ordered Cd$_{0.5}$Hg$_{0.5}$S (space group P-4m2) | PET-OMAD-S (machine-learned potential) | elastic constant C44: 24.23 GPa | Poisson's ratio (Hill average): 0.378 | longitudinal speed of sound in a polycrystal: 3.581 km/s | transverse speed of sound in a polycrystal: 1.583 km/s | elastic Debye temperature: 181.9 K
STeW (space group Pm), two-dimensional crystal, 2 layers thick | PBE+D3(BJ) | cleavage energy: 0.58 J/m²
BaGePd (space group P2$_{1}$3) | r²SCAN | width of the hyperbolic range of photon energy: 0.00 eV | chroma C*: 4 | lightness L*: 76 | redness a*: -4 | yellowness b*: 2 | least plasma energy over polarisations: 2.13 eV
Hg3O2Cl2 (space group P21/c) | HSE06 | calculated band gap: 1.34 eV
CrB-type NbB (space group Cmcm) | GGA-PBEsol | lowest optical phonon at the zone centre (negative if imaginary): 230.5 cm⁻¹ | electron-phonon coupling constant λ: 0.231 | electrons' mean free path at 300 K: 17.02 nm
Cl$_{3}$CsPb (space group Pnma) | LDA | calculated band gap: 3.02 eV
B1 AgBr | GGA-PBEsol | longitudinal speed of sound in a polycrystal: 3.125 km/s | transverse speed of sound in a polycrystal: 1.244 km/s | elastic Debye temperature: 147.9 K [experiment: longitudinal speed of sound 2.9 km/s, Debye temperature 144 K (298 K, calorimetric, room temperature fit)]
wurtzite GaN, +1.5% shear, axes [1-100] and [0001] | PET-OMat-S (machine-learned potential) | lowest optical phonon at the zone centre (negative if imaginary): 143.9 cm⁻¹
hcp Rh, neutral hydrogen interstitial ($\mathrm{H_{i}}$), 36-site supercell | LDA | density of states within about 0.4 eV of the Fermi level: 1.667 states/eV per atom
AlLi$_{2}$Mg (space group F-43m) | r²SCAN, from the optical spectrum | plasma energy of the free electrons: 6.31 eV
MoO$_{2}$ (space group Pm) | GGA-PBEsol | net moment: 0.00 μB per atom
β-GaSe (space group P63/mmc) | HSE06 | calculated band gap: 1.71 eV [experiment: band gap 2.0 eV]
ordered Zr$_{0.5}$Ti$_{0.5}$FeCo$_{2}$ (space group P4/mmm) | r²SCAN | largest atomic moment: 3.23 μB | magnetisation: 1.26 T | size of the spin polarisation at Fermi level: 41 % | lead of parallel spins over the best other order: 225.4 meV per magnetic atom
ScCrFeB6 (space group Pmma) | GGA-PBE | volume: 8.3 Å³ per atom
AlWC2 (space group P-6m2) | PET-OMat-S (machine-learned potential) (remark: without LO-TO splitting) | top optical phonon: 694 cm⁻¹
BeS$_{2}$Zn (space group Pmc2$_{1}$), beryllium-site lithium ($\mathrm{Li_{Be}}$) | the study of a defect (r²SCAN, against HSE06's band edges) | defect's formation energy in mid-gap, under the growth that favours it: -0.61 eV
HoNaO$_{2}$ (space group R-3m) | GGA-PBEsol | energy of formation: -2.88 eV per atom
F$_{2}$Mn (space group P-31m) | r²SCAN+U | volume: 12.9 Å³ per atom [experiment: F2Mn (P42/mnm): volume 13.11 Å³/atom (diffraction)]
cubic perovskite F$_{3}$KMg | r²SCAN (remark: doubtful) | hole mass (harmonic mean over directions): 2.555 m_e
BPt$_{8}$ (space group Fm-3m) | r²SCAN | volume: 14.7 Å³ per atom
HfHg (space group P4/nmm) | PBEsol with the coupling to phonons | Sommerfeld coefficient γ: 7.12 mJ/(mol K²)
(11-20)-oriented MoNaO$_{2}$ surface (space group R-3m), 4.2 Å slab | r²SCAN | mean distance to the nearest neighbour: 2.107 Å | distance between the film's outermost nuclei: 3.407 Å | shortest distance between two atoms: 2.013 Å
ordered Ti$_{0.5}$Zr$_{0.5}$N (space group P-6m2), in the HfZrN$_{2}$ lattice | GGA-PBE | density of states within about 0.2 eV of the Fermi level: 0.330 states/eV per atom
CaAcN3 (space group Cm) | GGA-PBEsol | energy of formation: -0.79 eV per atom
BaHfV2O8 (space group P-3m1) | HSE06 | calculated band gap: 4.69 eV
zincite (OZn), uniaxially strained by +1.5% along [0001] | GW (G0W0 from PBE) | calculated band gap: 1.74 eV [experiment: unstrained OZn (hexagonal, P63mc): band gap 3.3 eV]
F$_{6}$KMgRh (space group R3), NM calculation | rev-vdW-DF2 | density: 3.17 g/cm³
Br$_{3}$OW (space group Immm) | r²SCAN+D4 | volume: 25.7 Å³ per atom
Tl3CeF6 (space group Fm-3m, cubic), pressurized to 2 GPa | r²SCAN | calculated band gap: 0.00 eV
alpha-quartz GeO2 (space group P3121) | r²SCAN (remark: without LO-TO splitting) | top optical phonon: 944 cm⁻¹ [experiment: highest zone-centre phonon 960 cm⁻¹ (Raman)]
Ca3NSb (space group Pm-3m), -1.6% uniaxial strain along [001] | GGA-PBEsol | density: 3.878 g/cm³ | mean distance to the nearest neighbour: 2.583 Å | shortest distance from Ca to its first shell of neighbours: 2.363 Å | longest distance from Ca to its first shell of neighbours: 2.408 Å | mean transverse strain: 0.258 %
Cd$_{3}$Hf (space group I4/mmm) | r²SCAN | density of states within about 0.2 eV of the Fermi level: 0.635 states/eV per atom | mean Fermi velocity: 4.865 10⁵ m/s | Drude plasma energy (mean over directions): 4.845 eV | Drude plasma energy (in the basal plane): 4.708 eV | Drude plasma energy (along c): 5.107 eV | resistivity times mean free path, ρλ (mean over directions): 12.15 10⁻¹⁶ Ω m²